PET-OMat-S (machine-learned potential) predicts that silver cobalt tin sulfide (Ag2CoSnS4) (space group I-4, tetragonal) has a cell volume per atom of 22.9 Å^3/atom.
r2SCAN+rVV10 predicts that lead telluride (Pb2Te3) (space group C2/c, monoclinic) has a cell volume per atom of 34.0 Å^3/atom.
HSEsol predicts that intermetallic Ti5Co (space group P4/mmm, tetragonal) has a cell volume per atom of 15.6 Å^3/atom.
In the lab, Ba7Ir6O19 (C2/m) shows a volume of 14.58 Å³/atom (diffraction). r2SCAN gives barium iridium oxide (Ba7Ir6O19) (space group C2/m, monoclinic) a cell volume per atom of 14.5 Å^3/atom.
Experiment gives Co (Fm-3m) a volume of 11.13 Å³/atom (diffraction). PBEsol predicts that Co (space group R-3m) has a cell volume per atom of 10.4 Å^3/atom.
N12 predicts that Y2ZrP3 (space group I4/mmm) has a cell volume per atom of 19.8 Å^3/atom.
PET-OMAD-S (machine-learned potential) gives Cu2ZnPd (space group Fm-3m) a cell volume per atom of 12.7 Å^3/atom.
HISS+SOC predicts that intermetallic Ta4IrCu3 (space group Pmmm, orthorhombic) (under uniaxial strain of +1.5% in the [010] direction) has a cell volume per atom of 15.1 Å^3/atom.
HSE06 gives GaAl3O6 (space group P-1) a cell volume per atom of 9.6 Å^3/atom.
LDA predicts that V2Ru (space group P-3m1) has a cell volume per atom of 12.7 Å^3/atom.
MACE-MPA-0+D3(BJ) (machine-learned potential) gives barium hafnium oxide (Ba2HfO4) (space group I4/mmm, tetragonal) (at 15 GPa) a cell volume per atom of 15.2 Å^3/atom.
r2SCAN+rVV10 gives intermetallic Sr8PdBi5 (space group I-4, tetragonal) a cell volume per atom of 35.8 Å^3/atom.